DFT results

Bi₃Te₂Se in P3̄m1, No. 164 / r2SCAN+rVV10 / average Bader charge of Bi: 0.61 e / average Bader charge of Te: -0.55 e / average Bader charge of Se: -0.72 e
Zn4SSe2Te in Cmmm / LDA / electronic DOS in a window of about ±0.2 eV centered on the Fermi energy: 0.282 states/eV per atom
intermetallic NaHg₆In in Cmmm, No. 65 / r²SCAN / intraband plasma frequency: 5.31 eV / root-mean-square Fermi velocity: 9.56 ×10⁵ m/s / ρ·λ: 17.6 ×10⁻¹⁶ Ω m² / minimum plasma frequency: 5.20 eV / max. plasma freq.: 5.44 eV / product of resistivity and electron mean free path along the most favourable axis: 17.1 ×10⁻¹⁶ Ω m²
Al₆C₃N₂ in R3̄m, No. 166 / GW (G0W0@HSE06) / calculated smallest direct band-gap energy Eg,dir: 1.89 eV / spectral weight of the quasiparticle peak at the VBM: 0.80 / quasiparticle weight at the conduction band minimum: 0.82
mercury aluminum lead bromide HgAl₂PbBr₄ in C2/m, No. 12 / BEEF-vdW / electronic DOS in a window of about ±0.2 eV centered on the Fermi energy: 0.174 states/eV per atom
Cs2NaLiTeSe in I212121 / optB88-vdW / mh* (harmonic average over directions): 0.921 m0
Cs8AuCl3 in C2/m / r2SCAN+rVV10 / formation energy per atom: -1.2 eV per atom
Sc₂O₂(SeO₃) in P2₁/c, No. 14, mobile electrons / r2SCAN + spin-orbit coupling / thermoelectric power (TEP) at 600 K with doping of 1e+18 per cubic centimetre: -697 uV/K / thermoelectric power (TEP) at 600 K with doping of 1e+19 per cubic centimetre: -499 uV/K / thermoelectric power (TEP) at 600 K with doping of 1e+20 per cubic centimetre: -303 uV/K / thermoelectric power (TEP) at 600 K with doping of 1e+21 per cubic centimetre: -120 uV/K
Ca2Hf2Ge2O9Cl in P1, far pair / rev-vdW-DF2 (remark: doubtful: it includes the strain energy of another functional's geometry) / pair association energy (negative favors association): -2.324 eV
GaBNSb in P3m1, No. 156 / rev-vdW-DF2 / volume per atom: 16 Å³/atom
Hf₃S₄Se₂ in Cm, No. 8 / r2SCAN+rVV10+SOC / calculated band gap: 1.0 eV
SnO in P4/nmm, Ge migration by the interstitial mechanism, tetragonal, charge +2 / r²SCAN / migration barrier in the (0 0 1) plane: 0.65 eV / Em (3D, upper bound): 1.37 eV
MgFeF5 in P21/c / r2SCAN+U / mean Fe spin magnetic moment including the spin polarization it induces: 5 Bohr magnetons
strontium lanthanum oxide Sr₃LaO₄ in P4/mmm, No. 123 / r²SCAN / minimum plasma frequency over polarization directions: 1.50 eV / ratio of the two largest principal plasma energies (smaller/larger): 1 / α_sol (flat surface): 59 % / daylight transmittance at a film thickness of 10 nm: 91 % / LSPR quality factor −ε′/ε″ (λ = 633 nm): 0.00 / R(633 nm): 9 %
Pb₂CdO₂Cl₂ in C2/m, No. 12, at 300 K / r2SCAN+rVV10 / phononic part of the thermal conductivity for heat flow along the crystallographic a axis: 1.9 W/(m·K) / lattice thermal conductivity along [010]: 3.2 W/(m·K) / LTC along the c-axis: 1.4 W/(m·K)
TlSnIF2 in P21/m / r2SCAN+rVV10 shifted to the HSE06 gap / refractive index along the b axis at 589 nm: 2.22 / principal refractive index at 589 nm (axis inclined 42° to c): 2.30 / refractive index for 589 nm light polarised at an angle of 30° to the a-axis: 2.47
CaLaRhNi in Amm2 / PBEsol / lattice parameter along the a axis: 4.082 Å / b-axis length: 3.995 Å / cell length c: 10.67 Å / calculated density: 6.500 g/cm³ / ⟨dNN⟩: 2.733 Å
C17H10Br2O4S in P-1 / r2SCAN+rVV10 / conduction-band density-of-states effective mass: 8.4 m0 / 300 K effective density of conduction-band states NC: 6.1e+20 cm^-3 / energy offset of the second conduction band from the first: 0.01 eV / hole effective mass: 21 m0 / mh* (DOS): 14 m0 / 300 K effective density of valence-band states NV: 1.3e+21 cm^-3
silver indium zirconium selenide AgInZrSe₃ in P2₁/m, No. 11 / r2SCAN+rVV10 / average electron effective mass: 1.50 m0
manganese vanadium oxide Mn₂V₃O₈ in C2/m, No. 12 / r2SCAN+U+rVV10 / bulk modulus: 153 GPa
C5H6AgN3O2 in Fdd2 / r2SCAN+rVV10 / volume per atom: 11 Å³/atom; vs experiment: volume 11.51 Å³/atom (120 K, diffraction)
calcium iridium zinc silicide CaIr₂ZnSi in P4/nmm, No. 129 / r²SCAN / CIELAB lightness: 80 / CIE a*: -3 / b*: 6 / colour coordinate C* (CIELAB): 7
Ta4AlC2S in P-6m2 / r²SCAN / maximum ρλ over the transport axes: 69.9 ×10⁻¹⁶ Ω m²
RbTaOBr₄ in C2, No. 5 / r2SCAN + spin-orbit coupling / SOC-induced valence-band spin splitting: 37 meV / VB spin-splitting coefficient α: 0.46 eV Å / spin-orbit-induced spin splitting in the conduction band: 32 meV